First-principles data

PBEsol run on Ba10CaLa in I4/mmm finished: mean atomic volume = 53.7 Å³/atom
OFR2 run on tetragonal GaInNa2Se4 in I-4 finished: mean atomic volume = 27.9 Å³/atom
revTPSS run on monoclinic LaCN2Cl in P21/m, -2.4% biaxial strain in the (001) plane finished: mean atomic volume = 15.5 Å³/atom [measured: unstrained LaCN2Cl (P21/m): volume 15.92 Å³/atom (diffraction)]
r2SCAN+rVV10 run on monoclinic C2F4 in P21/c finished: mean atomic volume = 11.7 Å³/atom
r2SCAN run on cubic RhTe2 in Pa-3 finished: mean atomic volume = 22.9 Å³/atom [measured: volume 22.27 Å³/atom (diffraction)]
HSEsol+SOC run on tetragonal AlIr2ZrY in I-4m2, -2.4% uniaxial strain along [001] finished: mean atomic volume = 19.3 Å³/atom
r2SCAN run on KNbO3 in Amm2 finished: mean atomic volume = 13.0 Å³/atom [measured: volume 12.94 Å³/atom (diffraction)]
r2SCAN run on orthorhombic UGeH in Cmcm finished: mean atomic volume = 16.1 Å³/atom
r2SCAN+rVV10 run on orthorhombic Pd3Fr2S4 in Fmmm finished: mean atomic volume = 26.8 Å³/atom
LDA run on tetragonal Cu4Si in I-42m finished: mean atomic volume = 12.6 Å³/atom
r2SCAN run on orthorhombic PbK2F4 in Pbam finished: mean atomic volume = 19.2 Å³/atom
r2SCAN+U run on monoclinic MoYBa2O6 in C2/m finished: mean atomic volume = 14.9 Å³/atom
HSE06+D3 run on rhombohedral ScSbTe3 in R3m finished: mean atomic volume = 28.9 Å³/atom
HSE06 run on Ge2SiO6 in Pbcn finished: mean atomic volume = 8.6 Å³/atom
r2SCAN+U run on cubic CeAgCs2I6 in Fm-3m finished: mean atomic volume = 46.4 Å³/atom
PET-OMAD-S+D3(BJ) (machine-learned potential) run on rhombohedral Rh4As4SeS3 in R3 finished: mean atomic volume = 15.8 Å³/atom
optB86b-vdW run on orthorhombic W3Nb in Immm, at 4 GPa finished: mean atomic volume = 16.1 Å³/atom
PBEsol run on Rb4Au4Se2TeS in Imm2, at 4 GPa finished: mean atomic volume = 27.1 Å³/atom
MS2 run on tetragonal Li5PO in P4/mmm finished: mean atomic volume = 11.1 Å³/atom
r2SCAN+rVV10 run on monoclinic V2TiS7 in P21/m finished: mean atomic volume = 18.4 Å³/atom
GFN1-xTB (tight binding) run on monoclinic ordered Sn0.375Si0.125Ge0.5 in Cm finished: mean atomic volume = 26.9 Å³/atom
HSE06 run on hexagonal Ta2Sr3O3S4 in P63 finished: mean atomic volume = 20.8 Å³/atom
vdW-DF-cx run on hexagonal PtRhTi in P63/mmc finished: mean atomic volume = 14.6 Å³/atom
r2SCAN run on WFe3Al2 in P4/mmm finished: mean atomic volume = 12.8 Å³/atom